Crystal & Symmetry & System & Functional & Remark & Result & experiment \\
\hline
Bi2Co2O7 & Fd-3m & - & r2SCAN+U & has imaginary modes; without LO-TO splitting & top zone-centre optical mode 634 cm⁻¹ & - \\
LiNO3 (lithium nitrate) & R-3c, rhombohedral & - & HSE & - & calculated band gap 5.2 eV & - \\
V2OF8 & P2/c, monoclinic & - & r2SCAN+U & - & formation energy from the elements -2.7 eV atom⁻¹ & - \\
LiAlC & R-3m & - & r2SCAN+rVV10 & - & formation energy from the elements -0.1 eV atom⁻¹ & - \\
VP2S6 & P1, triclinic & - & r2SCAN+rVV10 & - & phonon free energy at 50 K 51 meV atom⁻¹; phonon free energy at 100 K 49 meV atom⁻¹; phonon free energy at 200 K 36 meV atom⁻¹; phonon free energy at 298 K 15 meV atom⁻¹; phonon free energy at 600 K -89 meV atom⁻¹; phonon free energy at 1000 K -285 meV atom⁻¹ & - \\
P21 HfZrO4(001) on Im-3m Nb(100) & - & - & r2SCAN+rVV10 & this method missed its lab check & bulk static εzz of the film material (z along the film normal) 19.9; high-frequency relative permittivity ε∞ of the film's bulk crystal along the interface normal 4.82 & - \\
AgInAl4Se8 & C2, monoclinic & - & r2SCAN+rVV10 & - & 46 component of the elastic stiffness tensor in Voigt notation 0.3 GPa & - \\
AgBiSe3 & Cmcm, orthorhombic & - & r2SCAN+rVV10 & - & average on-site force constant of Ag 51 N/m; average on-site force constant of Bi 58 N/m; average on-site force constant of Se 79 N/m & - \\
tetragonal CsPb2Cl5 & I4/mcm, tetragonal & free carriers (electrons) & r2SCAN with spin–orbit coupling & - & thermoelectric power (TEP) at 900 K with doping of 1e+18 per cubic centimetre -708 μV K⁻¹; thermoelectric power (TEP) at 900 K with doping of 1e+19 per cubic centimetre -510 μV K⁻¹; thermoelectric power (TEP) at 900 K with doping of 1e+20 per cubic centimetre -314 μV K⁻¹; thermoelectric power (TEP) at 900 K with doping of 1e+21 per cubic centimetre -136 μV K⁻¹ & - \\
K3TlAg4F16 & P422, tetragonal & - & r²SCAN & - & average volume per atom 16 Å³ per atom & - \\
FrReF8 & P4/nmm, tetragonal & - & r²SCAN & - & avg. Bader vol. (Fr) 39.5 Å^3; avg. Bader vol. (Re) 7.5 Å^3; avg. Bader vol. (F) 14.7 Å^3 & - \\
NaH2AsO4·H2O & P21/m, monoclinic & free carriers (electrons) & HSE06 with spin–orbit coupling & - & maximum power factor divided by relaxation time at room temperature 3.0 ×10¹⁰ W/(m K² s); maximum power factor divided by relaxation time at 600 K 8.4 ×10¹⁰ W/(m K² s); maximum power factor divided by relaxation time at 900 K 15 ×10¹⁰ W/(m K² s) & - \\
Hf3Mn2Co & P4/mmm, tetragonal & - & revTPSS & - & magnetization M 0.1 μ_B/atom & - \\
CuAl2-type iron digermanide & - & - & r²SCAN & - & magnetization M 0.0 μ_B/atom & - \\
cubic LaP(100) covered by cubic GeTe(100) & - & - & r2SCAN+rVV10 with HSE06 band edges & - & valence band offset of GeTe with respect to LaP 0.87 eV; conduction band offset of GeTe with respect to LaP 1.08 eV & - \\
YAlSe3 & Pm & - & HSE & - & calculated band gap 2.5 eV & - \\
InSe (indium(II) selenide) & R-3m, rhombohedral & - & r2SCAN+D3(BJ) & without LO-TO splitting & top zone-centre optical mode 228 cm⁻¹ & InSe (gamma (layered), R3m): highest zone-centre phonon 227 cm⁻¹ (Raman) \\
LaRuSiO5 & Pbam, orthorhombic & - & r2SCAN+rVV10 & - & magnetization M 0.0 μ_B/atom & - \\
AgBi4F13 & I-4, tetragonal & strontium replacing silver & HSE & further charges may be stable & transition level ε(+1/0) measured from the VBM 4.82 eV; transition level ε(+1/0) measured down from the CBM 0.84 eV & - \\
In4AlSb3P2 & Cm, monoclinic & - & r²SCAN & - & softest optical mode frequency at q = 0 (negative if unstable) 40.53 cm⁻¹ & - \\
CsK2BO3 & Pmmn, orthorhombic & - & r²SCAN & - & distance between the nearest boron and oxygen atoms 1.38 angstrom; distance between the nearest potassium and oxygen atoms 2.63 angstrom; distance between the nearest cesium and oxygen atoms 3.09 angstrom & - \\
Ti2CoIrAs2 & Pm & - & r²SCAN & - & per-atom electron population of the occupied Ti(3d) states 2.9; centroid of the occupied Ti 3d PDOS (E_VBM = 0) -1.99 eV; per-atom electron population of the occupied Co(3d) states 8.0; centroid of the occupied Co 3d PDOS (E_VBM = 0) -1.75 eV; per-atom electron population of the occupied Ir(5d) states 8.0; centroid of the occupied Ir 5d PDOS (E_VBM = 0) -3.25 eV & - \\
TiGeSe & P4/nmm, tetragonal & - & r²SCAN & - & average volume per atom 17 Å³ per atom & - \\
Mg2Ir5AlB2 & P4/mbm, tetragonal & cobalt replacing iridium (4-fold site), 1/20 substitution & r²SCAN & - & unit-cell parameter a 9.352 angstrom; lattice constant c 2.917 angstrom; average distance from the dopant site to its 4 nearest neighbors 2.159 angstrom; relative change in volume per atom -0.846 % & - \\